{"compound": "Si3C2Ge", "space_group": "I-4m2", "system": "-1.5% biaxial strain in the (100) plane", "method": "N12", "volume [Å³/atom]": 12.4}
{"compound": "monoclinic Ca1 Na2 Np1 O4", "space_group": "P2/m, #10", "method": "r2SCAN+U", "energy above hull [meV/atom]": 9, "density [g/cm³]": 5.67}
{"compound": "tetragonal Nb1 Pt1", "space_group": "P4/mmm, #123", "method": "PET-OMAD-S (machine-learned potential)", "remark": "without LO-TO splitting", "top optical phonon [cm-1]": 186}
{"compound": "cubic perovskite BaMoO3", "space_group": "Pm-3m, #221", "method": "r2SCAN", "volume [Å³/atom]": 13.3}
{"compound": "tetragonal Ag3 Ga2 In1 Se6", "space_group": "I-4, #82", "method": "r2SCAN+rVV10 and r2SCAN", "electron Frohlich coupling": 0.242, "electron polaron binding [meV]": 5.8, "electron polaron mass [m_e]": 0.091, "hole Frohlich coupling": 0.529, "hole polaron binding [meV]": 13, "mean longitudinal polar phonon [meV]": 24}
{"compound": "tetragonal Cu1 Gd1 O1 Se1", "space_group": "P4/nmm, #129", "method": "r2SCAN and HSE06", "static permittivity": 18.6}
{"compound": "triclinic Be1 F6 In1 V1", "space_group": "P1, #1", "method": "r2SCAN+U+rVV10", "hole mass within layers [m_e]": 5.7, "hole density of states mass [m_e]": 6.3, "effective density of valence states at 300 K [per cm³]": 4e+20, "distance to the next valence band of its spin [eV]": 0.09, "distance to the valence top of the other spin [eV]": 0.27}
{"compound": "orthorhombic Ag1 Ca2 Ge2 Si1", "space_group": "Fmmm, #69", "method": "r2SCAN", "volume [Å³/atom]": 22.3}
{"compound": "cubic Ga1 S8 Zr4", "space_group": "F-43m, #216", "method": "r2SCAN", "energy of formation [eV/atom]": -1.62}
{"compound": "cubic O7 Si2 V2", "space_group": "Fd-3m, #227", "method": "r2SCAN+U", "bulk modulus [GPa]": 282}
{"compound": "hexagonal Au6 La2 Si3", "space_group": "P-62m, #189", "method": "r2SCAN", "calculated band gap [eV]": 0.00}
{"compound": "BaGa2Ge2O8", "space_group": "P21/c", "system": "Ga on Ge's site, site 4e at 0.06 0.08 0.74", "method": "r2SCAN with HSE06 band edges", "remark": "further charges may be stable", "zero phonon line (electron capture at charge 0) [eV]": 3.20, "relaxation energy (electron capture at charge 0) [eV]": 1.22, "mean phonon energy (electron capture at charge 0) [meV]": 52, "lower bound on the Huang Rhys factor (electron capture at charge 0)": 23.6, "classical barrier to nonradiative capture (electron capture at charge 0) [eV]": 0.81, "emission peak if radiative (electron capture at charge 0) [eV]": 1.98}
{"compound": "cubic Bi1 In1 Pt1", "space_group": "F-43m, #216", "method": "r2SCAN", "absorption of a small sphere in water (400 to 700 nm) [μm²/μm³]": 16, "absorption of a small sphere in water (700 to 1350 nm) [μm²/μm³]": 5.4}
{"compound": "hexagonal Ga3 Ge2 Mn1 Sc3", "space_group": "P-62m, #189", "method": "r2SCAN", "shear modulus [GPa]": 60.5, "Young's modulus [GPa]": 150, "Poisson ratio": 0.24, "density [g/cm³]": 5.79, "hydrostatic bulk modulus [GPa]": 94.4, "universal anisotropy index": 0.25}
{"compound": "trigonal C4 Cr1 Si1 Ti2", "space_group": "P3m1, #156", "method": "MACE-MPA-0 (machine-learned potential)", "volume [Å³/atom]": 11.7}
{"compound": "Zr7In3N2", "space_group": "Cmmm", "method": "r2SCAN", "shear modulus [GPa]": 53.8, "Young's modulus [GPa]": 142, "Poisson ratio": 0.32, "density [g/cm³]": 7.33, "hydrostatic bulk modulus [GPa]": 128, "universal anisotropy index": 0.63}
{"compound": "As2Se2S", "space_group": "C2/m", "method": "perturbation theory (r2SCAN)", "electronic permittivity, as AMSET was given it": 14.4}
{"compound": "hexagonal Mg3 Rh1 Sn3", "space_group": "P63/mmc, #194", "method": "r2SCAN", "energy of formation [eV/atom]": -0.24}
{"compound": "BaMg2AgAu", "space_group": "I4mm", "method": "r2SCAN", "density [g/cm³]": 6.297, "mean distance to the nearest neighbour [Å]": 2.943, "lattice constant a [Å]": 4.500, "lattice constant c [Å]": 12.78, "mean distance from the Au site to its 5 nearest neighbours [Å]": 2.821}
{"compound": "orthorhombic Ag1 Cs1 Mg1 Te2", "space_group": "Cmme, #67", "method": "optPBE-vdW", "mean electron mass [m_e]": 0.30}
{"compound": "Ruddlesden–Popper Sr3Ir2O7", "space_group": "I4/mmm, #139", "method": "HSE06", "calculated band gap [eV]": 0.00, "lab value": "band gap 0.13 eV (single crystal, scanning tunnelling spectroscopy)"}
{"compound": "monoclinic H3 Pt1 Ra1", "space_group": "C2/c, #15", "system": "(0 0 1)-oriented surface", "method": "r2SCAN+rVV10", "surface energy [J/m2]": 0.47}
{"compound": "orthorhombic Cu1 Li1 Se2 Tl2", "space_group": "Ibam, #72", "method": "r2SCAN with spin–orbit coupling", "valence spin splitting [meV]": 0.00, "valence spin splitting coefficient α [eV Å]": 0.00, "conduction spin splitting [meV]": 0.00, "conduction spin splitting coefficient α [eV Å]": 0.00}
{"compound": "orthorhombic Mg2 O3 Zn1", "space_group": "Immm, #71", "system": "wavelength: 193, thickness: 1200, diameter: 40, bias: 3, gap: HSE06, bands: semilocal", "method": "HSE06, without spin-orbit coupling", "calculated band gap in the photodiode [eV]": 4.76}